Task: estimate the r²SCAN+U result for RaNiO2 (space group Cmcm, no. 63).
Answer: calculated minimum direct band gap 2.09 eV

Q: What does DFT (LDA) give for HfPd2Si2 (space group I4/mmm)?
A: The heat of formation is -0.77 eV per atom.

Q: What does GW (G0W0 from r²SCAN) give for CaCN2 (space group R-3m, no. 166)?
A: The calculated band gap E_g is 5.93 eV.

Q: What does PBEsol with the coupling to phonons give for AcAgBi2 (space group P4/nmm)?
A: The linear specific heat coefficient is 5.81 mJ/(mol K²).

Q: What does r²SCAN+rVV10 give for BeICl (space group P4_2/nmc, no. 137)?
A: The magnetic moment per atom is 0.00 Bohr magnetons per atom.

Q: What does PET-OMAD-S (machine-learned potential) give for Nb2TaC3 (space group P-3m1, no. 164)?
A: The K_0 is 281 GPa.

Q: What does DFT-HSE06 give for NaGdS2 (space group R-3m)?
A: The maximum local magnetic moment is 6.98 Bohr magnetons and the saturation magnetization is 0.00 T.
When it is measured, the saturation moment per atom is 1.8 μB (powder, 0.5 K, SQUID magnetometry).

Q: What does an independent-particle absorption spectrum (r²SCAN+rVV10, shifted to HSE06's gap) give for Ba3HfS5 (space group P4/mmm, no. 123)?
A: The double refraction for 589 nm light is 0.087, the refractive index at a wavelength of 589 nm is 2.57 and the calculated absorption onset offset E_onset − E_g is 0.37 eV.

Q: What does DFT-r2SCAN give for Ca3InN3 (space group P6_3/m, no. 176)?
A: The heat of formation is -0.74 eV per atom.

Task: estimate the r²SCAN+rVV10 result for K2PtBr6 (space group I4/m, no. 87).
Answer: theoretical density 4.71 g/cm³, decomposition energy ΔE_d (compound minus competing phases) -93 meV atom⁻¹ and E_coh 3.02 eV per atom
In the lab, K2PtBr6 (Fm-3m) shows a density of 4.66 g/cm³.

Task: estimate the r²SCAN, from the Fermi surface result for ScOsB2 (space group Pnma, no. 62).
Answer: mean free-carrier plasma frequency ω_pl 2.03 eV

Task: estimate the PW91 result for B20 PtAl (space group P2_13, no. 198) (at 6 GPa).
Answer: density of states within about 0.2 eV of the Fermi energy 0.171 states/eV per atom

Task: estimate the DFT-r2SCAN result for Na2Ag3SbO8 (space group R-3, no. 148).
Answer: magnetic moment per atom 0.00 Bohr magnetons per atom

Q: What does DFT-r2SCAN give for TiCoGeH (space group P4/nmm, no. 129)?
A: The magnetic moment per atom is 0.00 Bohr magnetons per atom.

Task: estimate the DFT-r2SCAN result for Rb2PtH4 (space group I4/mmm, no. 139).
Answer: heat of formation -0.48 eV per atom

Q: What does PET-OMat-S (machine-learned potential) give for InGaN2 (space group P3m1, no. 156)?
A: The heat of formation is -0.17 eV per atom.

Task: estimate the DFT-r2SCAN result for zinc-blende BAs (at 6 GPa).
Answer: volume 13.2 Å³ per atom
In the lab, BAs (F-43m) at ambient pressure shows a volume of 13.63 Å³/atom (diffraction).

Task: estimate the rev-vdW-DF2 result for Li2ZnF4 (space group I-42m).
Answer: theoretical density 2.86 g/cm³ and decomposition energy ΔE_d (compound minus competing phases) 75 meV atom⁻¹

Task: estimate the r²SCAN+rVV10 result for NaBBr4 (space group I4_1/a, no. 88).
Answer: lowest optical phonon frequency 27 1/cm, highest zone-centre vibrational frequency including the LO shift 608 1/cm and in-phase vibration frequency of Na and its periodic replicas 129 1/cm

Task: estimate the DFT-r2SCAN result for stishovite (SiO2) (space group P42/mnm).
Answer: shear modulus G 226 GPa and E-modulus 546 GPa
When SiO2 (P42/mnm) is measured, the shear modulus is 220 GPa (ultrasonic sound velocities) and the Young's modulus is 536.16 GPa (stishovite, 298 K, isotropic aggregate average from single-crystal elastic constants).

Q: What does DFT (LDA) give for TaWMoAl (space group F-43m, no. 216)?
A: The heat of formation is 0.08 eV per atom.

Q: What does PET-OMAD-S (machine-learned potential) give for Si-II (remark: without LO-TO splitting)?
A: The highest optical phonon frequency at Γ is 341 1/cm.
Experiment gives Si (Fd-3m) a highest zone-centre phonon of 523 cm⁻¹ (298 K, Raman scattering).

Task: estimate the the learned potential PET-MAD, at its own relaxed structure and not DFT's result for CsRh4AlSi2 (space group P4/mmm, no. 123).
Answer: V_0 (MLIP-relaxed structure) 21.00 Å³ per atom, MLIP formation energy (MLIP-relaxed structures) -0.535 eV per atom and MLIP energy above competing phases (MLIP-relaxed structures) 289 meV atom⁻¹

Q: What does r²SCAN+rVV10 give for Ge2OCl2 (space group C2/m)?
A: The magnetic moment per atom is 0.00 Bohr magnetons per atom.

Q: What does DFT-r2SCAN give for ThSbAs (space group I4/mmm, no. 139)?
A: The ρ_ph(300 K) along the best-conducting direction (r2SCAN) is 14.71 uOhm cm, the r2SCAN electrical resistivity anisotropy ratio (max/min) is 1.74, the phonon-limited resistivity at 77 K from the Ziman formula (r2SCAN) is 3.26 uOhm cm, the temperature coefficient of resistivity (TCR) due to electron-phonon scattering at 300 K, calculated with r2SCAN is 0.35 % per K, the τ_Drude(300 K) is 11.3 fs and the unscreened plasma frequency ω_p from the r²SCAN functional is 5.02 eV.

Task: estimate the r²SCAN+rVV10 result for NbI2Br (space group C2/m, no. 12).
Answer: theoretical density 5.53 g/cm³, decomposition energy ΔE_d (compound minus competing phases) 51 meV atom⁻¹ and E_coh 3.53 eV per atom

Q: What does DFT-PBEsol give for anatase HfO2?
A: The elastic constant C33 is 233.6 GPa, the elastic constant C44 is 28.00 GPa, the polycrystalline shear wave velocity is 2.430 km s⁻¹ and the Debye temperature from elastic wave velocities is 341.0 K.
Measurements on HfO2 (P21/c) find a Debye temperature of 484 K (polycrystal, from elastic constants, from sonic-resonance elastic moduli).

Q: What does DFT-PBE give for B1 TiC?
A: The density of states within about 0.2 eV of the Fermi energy is 0.150 states/eV per atom, the mean Fermi velocity ⟨v_F⟩ is 5.677 10⁵ m/s, the Drude plasma energy ħω_p averaged over directions is 3.587 eV and the ρ × λ (directional average) is 23.42 10⁻¹⁶ Ω m².

Task: estimate the DFT-PBEsol result for Mg3Au (space group P6_3/mmc, no. 194).
Answer: magnetic moment per atom 0.00 Bohr magnetons per atom

Task: estimate the r²SCAN, at 0 K, by one route result for WO3 (space group P6_3, no. 173).
Answer: spontaneous polarisation 79.4 μC/cm2

Task: estimate the DFT-r2SCAN result for c-BN (at 8 GPa).
Answer: volume 5.8 Å³ per atom
In experiments on BN (F-43m) at ambient pressure, the volume is 5.91 Å³/atom (diffraction).

Q: What does DFT-r2SCAN give for Ba2ThMn2Sb4 (space group C2/m, no. 12)?
A: The theoretical density is 6.22 g/cm³, the decomposition energy ΔE_d (compound minus competing phases) is 19 meV atom⁻¹ and the E_coh is 3.93 eV per atom.